First-principles data

* Cu2InBTeSe3 in P1: GW (G0W0 from r2SCAN) calculated band gap 1.17 eV
* Zn4InGaO7 in P63/mmc, -3.6% biaxial strain in the (11-20) plane: PBEsol+D3 calculated band gap 1.16 eV [lab value: Zn4InGaO7 (amorphous): optical gap 2.85 eV (298 K, nominal target composition, film Zn content differs, Tauc plot)]
* CaPt2Bi2 in P21/m: r2SCAN+rVV10 calculated band gap 0.00 eV
* Ba5AgZn4(110) in P4/mmm, thickness t = 11.3 Å: HISS calculated band gap 0.00 eV
* Mg2Ge3O8 in P4332: r2SCAN+rVV10 calculated band gap 4.23 eV
* AgPdSn2F11 in C2/m: r²SCAN calculated band gap 0.87 eV
* SrRu2O6 in P-31m, +1.5% (11-20) biaxial strain, out-of-plane dimension fixed: HSE06 calculated band gap 0.00 eV [lab value: unstrained SrRu2O6 (P-31m): band gap 0.4 eV (single crystal, 10 K, Ru L3 RIXS)]
* AgVTeO5 in P2_1/c: HSE06 calculated band gap 3.75 eV
* α-VO(SO4): r2SCAN+U calculated band gap 1.82 eV
* SrMnBr4 in Cccm: HSE06 calculated band gap 4.61 eV
* ScCuOSe in P4/nmm, at the lattice parameters of ScCuOS: SCAN+rVV10 calculated band gap 1.74 eV
* ordered Sn0.125Ge0.125Si0.75 in Pm: r²SCAN (remark: doubtful: the gap is so narrow that the bands may be crossed or inverted) calculated band gap 0.13 eV